DFT results

Ti2AgAl3 (Cmmm), -0.75% biaxial strain in the (010) plane
functional: PET-OMat-S (machine-learned potential)
lowest optical phonon frequency at Γ (imaginary shown as negative): 103.3 cm-1

ZrLaC (Pmmn, orthorhombic)
functional: DFT-PBEsol
lowest optical phonon frequency at Γ (imaginary shown as negative): 88.91 cm-1
electron-phonon coupling constant λ: 0.402
mean free path l_e of conduction electrons at 300 K: 4.014 nm

kesterite Cu2ZnSnSe4 (I-4), -1% uniaxial strain along [001]
functional: DFT-r2SCAN
lowest optical phonon frequency at Γ (imaginary shown as negative): 60.32 cm-1
orientation-averaged phonon thermal conductivity at 300 K: 7.031 W/(m K)
phonon thermal conductivity κ_ph in the plane normal to c at 300 K: 6.970 W/(m K)
c-axis phonon thermal conductivity κ_ph at T = 300 K: 7.153 W/(m K)
mean κ_lat of the monoisotopic crystal at T = 300 K: 7.102 W/(m K)
expt.: Cu2ZnSnSe4 (I-4): thermal conductivity 3.75 W/(m K) (at slightly above 300 K, on a pressed powder); unstrained Cu2ZnSnSe4 (I-4): thermal conductivity 3.2 W/(m K), thermal conductivity 3.3 W/(m K) (300 K)

TaSc₂LiO₆ (R3, rhombohedral), +1.5% biaxial strain in the (0001) plane
functional: DFT-PBEsol
lowest optical phonon frequency at Γ (imaginary shown as negative): 154.3 cm-1